Formula  Space group  Case  lab value  Method  Remark  Result
TlGeRuO6  No. 149  -  -  DFT (r2SCAN)  -  sizes of spin moments (with spin-orbit coupling, Ru) 1.47 μB
Mg2Si5N8  Cc  -  -  DFT (r2SCAN)  -  density 2.97 g/cm³; energy above competing phases 56 meV/atom; cohesive energy 5.61 eV/atom
CuAuSe4  No. 11  I-for-Se substitution (I_Se), Wyckoff position 2e (0.65, 0.25, 0.07), at the chemical potential limit most favorable to the defect  -  r2SCAN with HSE06 band edges  further charges may be stable  formation energy with Fermi level in mid gap 1.57 eV
BeAl2O4  Pnma  -  formation enthalpy -3.407 eV/atom (298 K, Kubaschewski's thermochemical tables)  vdW-DF-cx  -  formation energy -3.10 eV/atom
Mo2C  P-3m1  -  -  DFT (r2SCAN)  -  rms displacement along one axis at 0 K (Mo) 0.031 Å; rms displacement along one axis at 0 K (C) 0.051 Å
Mg2Zr3NiIr2Al  No. 38  -  -  DFT (r2SCAN)  -  plasma frequency 3.33 eV; rms Fermi velocity 3.38 ×10⁵ m/s; resistivity times mean free path 16.7 ×10⁻¹⁶ Ω m²; lowest plasma frequency 2.23 eV; highest plasma frequency 4.45 eV; resistivity times mean free path along best axis 10.6 ×10⁻¹⁶ Ω m²
HfWO4  No. 65  -  -  r2SCAN+U  -  sizes of spin moments (with spin-orbit coupling, W) 0.92 μB
orthorhombic sodium tantalate  No. 62  -  density 7.127 g/cm³ (single crystal)  DFT (r2SCAN)  -  shear modulus 103 GPa; Young's modulus 247 GPa; Poisson ratio 0.19; density 7.15 g/cm³; hydrostatic bulk modulus 134 GPa; universal anisotropy index 0.17
Ag5TeSe2  No. 139  -  -  r2SCAN+rVV10  -  electrons per atom (filled shells, Ag 4d) 9.8; band centre from the Fermi level (filled shells, Ag 4d) -4.13 eV; electrons per atom (filled shells, Te 5s) 1.9; band centre from the Fermi level (filled shells, Te 5s) -11.17 eV; electrons per atom (filled shells, Te 5p) 4.7; band centre from the Fermi level (filled shells, Te 5p) -2.63 eV
PtAuSn2  No. 164  -  -  DFT (r2SCAN)  -  interband ε2 (3 eV) 7.8; interband ε2 (5 eV) 6.0
In0.104Ga0.896Se  No. 194  random solid solution  -  hybrid DFT (HSE06)  -  gaps to the conduction edge at other points (M) 1.90 eV; gaps to the conduction edge at other points (K) 2.15 eV
Ag8Cd3AuGe4Te12Se4  No. 8  (20-1) surface  -  r2SCAN+rVV10  perhaps lowered by a distortion  surface energy 0.47 J/m2
double perovskite Sr2CrTaO6  -  -  -  r2SCAN+U  -  mean Bader basin volume (Sr) 15.8 Å³; mean Bader basin volume (Cr) 7.4 Å³; mean Bader basin volume (Ta) 8.7 Å³; mean Bader basin volume (O) 12.6 Å³
FeSiB  C2/m  -  -  DFT (r2SCAN)  -  shear modulus 156 GPa; Young's modulus 376 GPa
Cu2ZnGeTe4  I-42m  electrons  -  HSE06+SOC  -  Seebeck coefficient at 600 K (doping 1e+18 per cm³) -121 μV/K; Seebeck coefficient at 600 K (doping 1e+19 per cm³) -230 μV/K; Seebeck coefficient at 600 K (doping 1e+20 per cm³) -105 μV/K
chalcopyrite zinc silicon nitride  -  under an applied pressure of 10 GPa  -  evGW0@PBEsol  -  calculated band gap 4.81 eV